DFT results

HSE06+BSE gives O8 Ti1 Zr3 in No. 215 (biaxial ε_∥ = -0.8%, (001) plane) an E_b^exc of the direct-exciton ground state of 0.590 eV, a first bright exciton energy E_X of 4.633 eV and a real part of the complex refractive index at 589 nm with excitonic effects of 2.358.
r2SCAN+D3(BJ) predicts that As3 In4 P1 in No. 25 has a formation energy per atom of -0.4 eV/atom.
r2SCAN+rVV10 gives a small hole polaron in Ga1 La1 Te2 in No. 11 (remark: no self-trapped carrier was found) an E_ST of 0.00 eV.
r2SCAN+rVV10 with HSE06 band edges predicts that N incorporated on the Se sublattice in In6 Se7 in No. 11 (2e site at (0.16, 0.25, 0.49), most favorable growth conditions for the defect) has a defect formation energy of the +1 charge state for E_F at the valence band edge of 2.82 eV, a defect formation energy of the 0 charge state for E_F at the valence band edge of 2.76 eV and a defect formation energy of the -1 charge state for E_F at the valence band edge of 2.77 eV.
r2SCAN+rVV10 predicts that Bi2 Ge1 S4(1 0 0) surface in No. 62 (terminated by S over Ge) has a half the trace of the surface stress tensor (tensile positive) of 0.2 N/m.
HSE06+SOC gives the In₀.₁₂₅Al₀.₃₇₅Ga₀.₅N/In₀.₃₁₂₅Al₀.₄₃₇₅Ga₀.₂₅N heterojunction grown on GaN(0001) a calculated E_g(first layer) of 3.254 eV and a calculated E_g(second layer) of 2.752 eV.
HSE06 hybrid DFT predicts that Ba1 Te5 U2 in No. 140 has a calculated band gap of 0.6 eV.
r2SCAN meta-GGA predicts that fergusonite LaNbO₄ in No. 15 (at a temperature of 300 K) has a 3rd-order/2nd-order force ratio in percent for thermal displacements with classical statistics of 15, a four-phonon percentage of the total scattering rate of heat-carrying phonons of 21 and an off-diagonal contribution to lattice thermal conductivity in percent of 16.
r2SCAN meta-GGA predicts that Ba1 Sn2 Zn2 in No. 129 has an electric field gradient V_zz at Ba of 3.59 ×10²¹ V/m², an EFG asymmetry parameter η at the Ba site of 0.00, an abs(C_Q) for Ba of 20.5 MHz and a Ba NQR frequency ν_NQR (highest line) of 10.2 MHz.
r2SCAN+rVV10 gives Ca₂ZnN₂ (110) on top of AlN (101̄0) a work of separation per unit area of 1.36 J/m², a shortest nearest-neighbour distance across the interface of 2.12 angstrom and an interface dipole potential of -2.29 eV.
SOGGA gives Ga1 Ir1 S1 in No. 31 (remark: doubtful) an average electronic part of the relative permittivity of 20.14 and a polarization-averaged long-wavelength refractive index of 4.488.
r2SCAN+rVV10 gives a random mixed crystal of AlₓMn₁₋ₓSb (x = 0.633) in No. 216 an energy of mixing of 27.4 meV/atom, a regular-solution coefficient of the mixing energy of 0.236 eV per shared site, a total spin moment per atom of 0.73 μB/atom, a mass density of 4.51 g/cm^3 and a volume in excess of the Vegard's law prediction of 0.1 %.
HSE06 hybrid DFT predicts that Br5 Ge1 Li1 Rb2 in No. 36 has a calculated band gap of 3.2 eV.
r2SCAN meta-GGA predicts that a random mixed crystal of Cu₂ZnGeS₂Se₂ in No. 121 has a formation energy per atom of -0.5 eV/atom.
HSE06 hybrid DFT gives monoclinic Ba₂BiSbO₆ an atomic volume of 16 Å^3/atom. In experiments on it, the volume is 15.54 Å³/atom (diffraction).
PBEsol+DMFT predicts that Pt2NiGe in Fmmm has a largest long-lived d-shell local moment in the paramagnetic state of 0.096 Bohr magnetons, a maximum short-time (τ = 0) d-shell moment of 1.000 Bohr magnetons and a quasiparticle mass enhancement factor m*/m_b of 1.309.